Calculated properties

According to DFT-HSE06, AgCs2SbF6 (Fm-3m) has a calculated minimum vertical band gap of 4.449 eV and a median of the optical transition energies of 11.95 eV.

According to DFT-HSE06, TiCrF6 (C2/m) has a calculated band gap Eg of 2.48 eV.

According to DFT-r2SCAN, SrPdIn2 (Cmcm) has an average on-site force constant of Sr of 60 N/m, an average on-site force constant of Pd of 78 N/m and an average on-site force constant of In of 75 N/m.

At the PBEsol+DMFT level, Sn2Rh (Fm-3m) shows a long-time d-shell moment in the paramagnet (maximum over sites) of 0.014 μ_B, a largest unscreened (instantaneous) d-shell local moment of 1.108 μ_B and a quasiparticle mass renormalization of 1.029.

At the DFT-r2SCAN level, RuSr3O6 (P2_1/c) shows a shear modulus μ of 42 GPa.

According to DFT-HSE06, NbAcBa2O6 (R-3) has a calculated band gap Eg of 4.73 eV.

At the DFT-HSE06 level, Sn4As3 (R-3m) shows a cell volume per atom of 25.6 A^3/atom. As measured, it has a volume of 24.76 Å³/atom (diffraction).

At the DFT-r2SCAN level, BiLa7Rb24Sb16O48 (P-3m1) shows a net spin moment of 0.00 μB/atom.

At the rev-vdW-DF2 level, AlSBr (P3m1) shows a lowest optical-branch frequency at the BZ center (negative for an imaginary mode) of 83.42 1/cm, an average lattice thermal conductivity at 300 K of 3.299 W/(m K), a lattice thermal conductivity perpendicular to the c axis at 300 K of 4.387 W/(m K), a lattice thermal conductivity κL along c at 300 K of 1.124 W/(m K) and an average lattice thermal conductivity of the isotopically pure crystal at 300 K of 3.311 W/(m K).

According to DFT-r2SCAN, AlIn2Au5 (Cm) has an Au 5d PDOS at EF (states/eV/Au atom) of 0.085, an In 5s PDOS at EF (states/eV/In atom) of 0.11, an In 5p PDOS at EF (states/eV/In atom) of 0.36 and an Al 3p PDOS at EF (states/eV/Al atom) of 0.37.

At the DFT-r2SCAN level, GaZn3Ni12N3 (R-3m) shows a density of 8.44 g/cc, an energy relative to competing phases of 22 meV atom⁻¹, a cohesive energy per atom of 4.25 eV per atom and a DOS at EF of 0.59 per eV per atom.

According to DFT-r2SCAN, Rh4MgSr2P3 (P-4m2) has a Sr 4d PDOS at EF (states/eV/Sr atom) of 0.32, a Rh 4d PDOS at EF (states/eV/Rh atom) of 0.45 and a P 3p PDOS at EF (states/eV/P atom) of 0.37.

According to DFT-r2SCAN, In2Mg2Ba (P4/mmm) has a calculated band gap Eg of 0.00 eV.

According to r²SCAN+U+rVV10, Mn3TlLi4Cl12 (P1) has an average QTAIM charge of Li of 0.91 e, an average QTAIM charge of Tl of 0.80 e, an average QTAIM charge of Mn of 1.51 e and an average QTAIM charge of Cl of -0.75 e.

At the DFT-r2SCAN level, RuSr2O5 (Pnma) shows an energy above hull (E_hull) of 14 meV atom⁻¹, a cohesive energy per atom of 5.17 eV per atom and a density of 5.57 g/cc.

At the r²SCAN+rVV10 level, C12H17NO5S (P-1) shows an energy above hull (E_hull) of 191 meV atom⁻¹, a cohesive energy per atom of 4.63 eV per atom and a density of 1.52 g/cc.

At the r²SCAN+U level, Sr2NiB2O6 (C2/m) (at 300 K) shows a third-order force as a percentage of the second-order force for classical thermal displacements of 14, a percent of heat-carrying phonon scattering due to four-phonon processes of 7 and an off-diagonal contribution to lattice thermal conductivity in percent of 8.

According to DFT-r2SCAN, In2MgSiO6 (R3) has a density of 6.041 g/cc, a mean nearest-neighbor separation of 1.891 Å, a lattice constant a of 5.165 Å, a unit-cell parameter c of 13.49 Å and an average distance from the Mg site to its 3 nearest neighbors of 2.014 Å.

At the DFT-r2SCAN level, AuAg3S2 (I4_132) shows a main component Vzz of the EFG tensor at Ag of -5.03 ×10²¹ V/m², an EFG asymmetry (Ag) of 0.24, a main component Vzz of the EFG tensor at S of 2.39 ×10²¹ V/m², an EFG asymmetry (S) of 0.00, a magnitude of the S quadrupole coupling constant of 4.02 MHz and a highest pure quadrupole resonance frequency of sulfur of 2.01 MHz.

According to DFT-PBEsol, GaAlN2 (Pmc21) (-3% biaxial strain in the (001) plane, other dimensions held) has an E(ε) − E(0) of 33.51 meV atom⁻¹ and a mean in-plane stress (negative in compression) of -16.81 GPa.

At the r²SCAN+rVV10 level, CaSrCs2Sb2 (P-4m2) shows a me* of 0.33 m₀.

At the DFT-r2SCAN level, the (100) surface of LuCu5 (F-43m) (ending in Cu over 2 Cu) shows a work function φ of 4.44 eV.

According to DFT-r2SCAN, Mg6MnSe8 (Fm-3m) (at 300 K) has a frequency at 50% cumulative lattice thermal conductivity for 100 nm grains of 71 1/cm and a frequency at 90% cumulative lattice thermal conductivity for 100 nm grains of 157 1/cm.

At the DFT-r2SCAN level, La(SO4)Cl (P21/c) shows a Cl 3p orbital occupancy per atom of 5.4, a VBM-referenced center of mass of the occupied Cl 3p partial DOS of -1.16 eV, an O 2p orbital occupancy per atom of 4.8 and a VBM-referenced center of mass of the occupied O 2p partial DOS of -2.86 eV.

According to r²SCAN with spin–orbit coupling, electrons in Ca2LaAgSe4 (P2/m) has a peak thermoelectric power factor per relaxation time at 300 K of 8.0 ×10¹⁰ W/(m K² s), a peak thermoelectric power factor per relaxation time at 600 K of 18 ×10¹⁰ W/(m K² s) and a peak thermoelectric power factor per relaxation time at 900 K of 26 ×10¹⁰ W/(m K² s).

According to r²SCAN with HSE06 band edges, Zr on Pr's site in Pr2(HPO3)3·H2O (P21/c) (site 4e at 0.09 0.21 0.46, in equilibrium with the phases into which the crystal would decompose) has a formation energy for EF in the middle of the band gap of 1.12 eV.

According to optB88-vdW, In2Y6C(111) (Fm-3m) (16.8 Å film) (remark: doubtful: it includes the strain energy of another functional's geometry) has a surface energy γ of 1.09 J/m^2.

According to r²SCAN+rVV10 shifted to the HSE06 gap, UK2GeS4 (P2/m) has a calculated optical absorption onset relative to Eg of 0.29 eV, a direct absorption onset at α = 10 μm⁻¹ of 2.84 eV, a direct absorption coefficient at 589 nm of 0.00 per μm and an ideal solar cell efficiency for a 0.5 μm thick absorber with direct absorption only of 10.2 %.

According to DFT-HSE06, the Ca_Ag defect in Ag2CaO4 (I4_1/a) has a trap level Et − Ev (0/−1) of 1.07 eV and a trap depth Ec − Et (0/−1) of 1.41 eV.

At the DFT-r2SCAN level, Ga7Ni2Sc3 (Cmmm) shows a real part of the dielectric constant at a wavelength of 633 nm of -2.1 and an imaginary part of the relative permittivity at 633 nm of 16.

According to r²SCAN+rVV10, Ac4CaSe7 (Cm) has a cell volume per atom of 31.8 A^3/atom.

At the r²SCAN+U level, NiInGaF6 (P312) shows a saturation magnetic polarisation Js of 0.16 T.